First-principles data

NaCaTlSi (F$\bar{4}$3m) by PET-OMat-S (machine-learned potential) -> cell volume per atom 25.3 A^3/atom
La$_{3}$Ni$_{2}$Zn$_{7}$ (R$\bar{3}$m) by DFT (r2SCAN) -> cell volume per atom 18.6 A^3/atom
PbHg2ZnSe4 (R3m) by PET-OMAD-S (machine-learned potential) -> cell volume per atom 29.0 A^3/atom
LaRu2GeP (I4mm) by SCAN -> cell volume per atom 17.7 A^3/atom
ordered Cd$_{0.5}$Hg$_{0.5}$S (R3m), at 1.5 GPa by hybrid DFT (HSE06) -> cell volume per atom 25.1 A^3/atom
AgPdGa (P$\bar{6}$m2) by DFT-PBEsol -> cell volume per atom 15.5 A^3/atom
Li3Sb (P63/mmc) by HSE06+D3 -> cell volume per atom 17.6 A^3/atom; vs lab value: volume = 19.88 Å³/atom (diffraction)
Er$_{2}$GeS (R$\bar{3}$m) by DFT (r2SCAN) -> cell volume per atom 22.6 A^3/atom
SrLaAsSe (C2) by DFT (r2SCAN) -> cell volume per atom 30.5 A^3/atom
ordered MoSe$_{0.5}$S$_{1.5}$ (P$\bar{6}$m2) by r2SCAN+rVV10 -> cell volume per atom 18.7 A^3/atom
YAu$_{3}$P$_{2}$ (P2$_{1}$/m) by r2SCAN+rVV10 -> cell volume per atom 18.3 A^3/atom
CdPbF$_{6}$ (R$\bar{3}$) by optB88-vdW -> cell volume per atom 15.2 A^3/atom
Zr$_{3}$Ti$_{3}$CN$_{2}$ (P31m) by PET-OMat-S (machine-learned potential) -> cell volume per atom 14.8 A^3/atom
V$_{2}$Sn (I4/mmm), +1% biaxial strain in the (100) plane by DFT (r2SCAN) -> cell volume per atom 15.8 A^3/atom
AuZnIn$_{2}$ (Amm2) by DFT (r2SCAN) -> cell volume per atom 20.8 A^3/atom
fluorite-type nickel disilicide, +3.6% biaxial strain in the (111) plane by GFN1-xTB (tight binding) -> cell volume per atom 15.4 A^3/atom; vs lab value: unstrained NiSi2 (Fm-3m): volume = 13.17 Å³/atom (diffraction)